First-principles data

HfTaZn4 intermetallic (F-43m, No. 216)
functional: r²SCAN
Hf 5d PDOS per atom integrated over occupied states: 3.7
mean energy of the filled hafnium 5d states measured from the Fermi level: -1.91 eV
Ta 5d PDOS per atom integrated over occupied states: 4.5
mean energy of the filled tantalum 5d states measured from the Fermi level: -1.60 eV
Zn 3d PDOS per atom integrated over occupied states: 9.9
mean energy of the filled zinc 3d states measured from the Fermi level: -7.48 eV

NdAuAs2 (Pnma)
functional: r²SCAN
ratio of absorption cross-section to particle volume for a small sphere suspended in water at wavelengths of 400 to 700 nm: 10 μm²/μm³
ratio of absorption cross-section to particle volume for a small sphere suspended in water at wavelengths of 700 to 1350 nm: 3.4 μm²/μm³

La3Ru intermetallic (Pnma, No. 62), Mössbauer signal from 99Ru nuclei
functional: r²SCAN
Ru isomer shift relative to Ru metal: 0.11 mm/s
quadrupole coupling eQV_zz at the Ru site: 1.07 mm/s
electric field gradient Vzz at Ru: 13.8 ×10²¹ V/m²
Ru-site field-gradient asymmetry parameter: 0.38

MoSi2N4/PtSSe bilayer
functional: r2SCAN+rVV10
interface binding energy: 17.34 meV/Å²
vdW gap width: 3.397 Å
interface dipole Δ: -0.155 eV

MnPd4 intermetallic (I4/m, No. 87), (110) surface plane, top layer Pd, then Mn
functional: r²SCAN
work function φ: 4.41 eV

rubidium cadmium bromide (Rb2CdBr4) (I4/mmm, No. 139)
functional: r²SCAN
remark: doubtful
hole conductivity effective mass (directional harmonic mean): 1.099 m0

scandium silicide (ScSi) (Pnma, No. 62), (001) surface plane, 5.3 Å film
functional: HSE06
computed energy gap: 0.00 eV
expt.: bulk ScSi (Cmcm): band gap 0 eV (metallic, no gap)

sodium thorium phosphide (Na2ThP2) (P-3m1, No. 164)
functional: r²SCAN
E_hull: 0.0 meV per atom
E_coh: 4.02 eV/atom
crystal density: 4.60 g/cm³
DFT+SOC formation energy: -1.048 eV/atom

SrFeNpO5 (C2/c)
functional: r2SCAN+U
E_hull: 101 meV per atom
crystal density: 6.29 g/cm³
DFT+SOC formation energy: -2.884 eV/atom

ceria (CeO2) (Fm-3m)
functional: MACE-MPA-0 (a learned potential that was trained on PBE), at its own relaxed structure and not DFT's
ΔEf: -3.39 eV/atom
expt.: formation enthalpy -1090 kJ/mol (powder, calorimetry)

erbium manganese silicide (Er2Mn3Si) (R-3m, No. 166)
functional: r²SCAN
crystal density: 7.96 g/cm³
ΔE vs. competing phases: 81 meV per atom
DOS at the Fermi level: 0.65 per eV per atom

SmKHP3O10 (P-1, No. 2)
functional: r²SCAN
one-dimensional rms displacement of K atoms at 0 K: 0.071 Å
one-dimensional rms displacement of Sm atoms at 0 K: 0.033 Å
one-dimensional rms displacement of H atoms at 0 K: 0.127 Å
one-dimensional rms displacement of P atoms at 0 K: 0.042 Å
one-dimensional rms displacement of O atoms at 0 K: 0.061 Å

Cu5O6 (P-1, No. 2), (001) surface plane
functional: r2SCAN+U+rVV10
E_vac − E_VBM: 6.92 eV

LiCa6Ni5N6 (Pmmm), double counting: fixed, bands: pbesol, kelvin: 600
functional: PBEsol+DMFT at 600 K with a fixed double counting, paramagnetic
charge gap of the paramagnetic DMFT solution: 0.0 eV
mass enhancement m*/m from DFT+DMFT: 3.75
γ per formula unit (DMFT): 153.1 mJ/(mol K²)
largest dynamically screened local magnetic moment along a single axis in the paramagnetic phase (DMFT): 0.74 μ_B
maximum root-mean-square z component of the instantaneous local moment in DMFT: 1.10 μ_B

SrPd8P2 (C2/m)
functional: r²SCAN
L* value: 80
CIELAB a* (+ red, − green): 0.00
b*: 3
C*ab: 3

YZn3Al (I4mm)
functional: r²SCAN
mean atomic volume: 18.1 A^3/atom